compound & symmetry & case & theory & result & expt. \\
\hline
Sr$_{3}$PbO$_{4}$ & R3m & - & r²SCAN & effective mass of electrons 1.06 mₑ & - \\
NaAlAsI & Fmmm & biaxially strained by -0.5% in the (010) plane & PBEsol & calculated lowest direct band-gap energy E$_{dir}$ 1.320 eV & - \\
CrO$_{2}$H & Pa-3 & - & r2SCAN+rVV10 & mass density 4.80 g/cc; E$_{hull}$ (compound itself excluded from the hull) 92 meV atom⁻¹; atomization energy per atom 4.84 eV/atom & CrO2H (bracewellite, Pnma): density 4.47 g/cm³ (single crystal) \\
ZrNi$_{4}$Si$_{2}$ & P4$_{2}$/mnm & - & r²SCAN & mismatch between the occupied Ni d states and those of Pd 0.40 eV & - \\
C & Fd-3m & +1% biaxial strain in the (001) plane & GW (G0W0@PBEsol) & calculated band gap E$_{g}$ 5.03 eV & unstrained C (diamond, Fd-3m): band gap 5.33 eV (298 K) \\
LaH$_{2}$Se$_{2}$Cl & P2$_{1}$/m & - & HSE06 & calculated band gap E$_{g}$ 3.06 eV & - \\
Mo$_{9}$H$_{11}$ & R-3m & - & r²SCAN & mass density 8.83 g/cc; E$_{hull}$ (compound itself excluded from the hull) 9 meV atom⁻¹; atomization energy per atom 3.81 eV/atom; total DOS at the Fermi energy 0.29 per eV per atom & - \\
HfVNb$_{2}$N$_{4}$ & P2/m & biaxially strained by +1.6% in the (100) plane & r²SCAN & average DOS within approximately ±0.2 eV of the Fermi level 0.593 states/eV per atom; strain-induced change in total energy 7.196 meV atom⁻¹; mean in-plane stress σ$_{∥}$ (positive = tensile) 7.025 GPa & - \\
AlB2-type HfB2 & P6/mmm & - & PBEsol & volume 9.7 Å3/atom & volume 9.90 Å³/atom (diffraction) \\
Na$_{2}$CaPaF$_{9}$ & P4/mmm & - & r²SCAN & mass density 4.75 g/cc; E$_{hull}$ (compound itself excluded from the hull) 101 meV atom⁻¹; atomization energy per atom 5.14 eV/atom & - \\
Mg$_{5}$Mn$_{2}$O$_{8}$ & Immm & - & PBE+U & mass density 3.81 g/cc & - \\
Ti$_{2}$RuAl & P4/mmm & lattice parameters set to Ti$_{2}$RuCu values & r²SCAN & average DOS within approximately ±0.2 eV of the Fermi level 0.795 states/eV per atom; mean magnitude of the group velocity on the Fermi surface 2.544 10⁵ m/s; Voigt–Reuss–Hill shear modulus 77.52 GPa; Hill Young's modulus E$_{H}$ 206.4 GPa; elastic stiffness c11 312.4 GPa; elastic stiffness c12 139.6 GPa & - \\